Simulation summary

r²SCAN+U gives NbTaCu3O8 [P1] a computed least direct gap of 1.93 eV and a computed band gap with spin-orbit coupling of 1.84 eV. r²SCAN+rVV10 predicts that Re2TlRbO8 [P-3m1] has a computed least direct gap of 4.10 eV and a computed band gap with spin-orbit coupling of 3.91 eV. HSE gives NH4BePO4 [Pna21] a computed least direct gap of 7.13 eV and a computed band gap with spin-orbit coupling of 7.13 eV. HSE gives AlAgS2 [R-3m] a computed least direct gap of 3.17 eV and a computed band gap with spin-orbit coupling of 2.64 eV. In experiments on AlAgS2 (I-42d), the band gap is 3.13 eV (single crystal, room-temperature gap). HSE predicts that C15H13NO5 [P1] has a computed least direct gap of 3.22 eV and a computed band gap with spin-orbit coupling of 3.22 eV. HSE predicts that Ag2SrBr4 [C2/m] has a computed least direct gap of 3.47 eV and a computed band gap with spin-orbit coupling of 3.43 eV. r²SCAN predicts that Li2PuSbS4 [P2/m] has a computed least direct gap of 0.79 eV and a computed band gap with spin-orbit coupling of 0.69 eV. HSE gives Ru2SrBaRa2O9 [P63/mmc] a computed least direct gap of 2.77 eV. HSE gives Ag2MgAsS4 [I-4] a computed least direct gap of 1.15 eV. rev-vdW-DF2 gives Pb3Bi(PO4)3 [Cc] a computed least direct gap of 3.76 eV. r²SCAN+rVV10 gives m-ZrO2 a computed least direct gap of 4.20 eV. Experiment gives it a smallest direct gap of 5.3 eV (monoclinic, electron energy loss spectroscopy). HSE predicts that ZrHfBa2O6 [Fm-3m] has a computed least direct gap of 4.91 eV, a computed band gap with spin-orbit coupling of 4.86 eV and a computed least direct gap with spin-orbit coupling of 4.86 eV.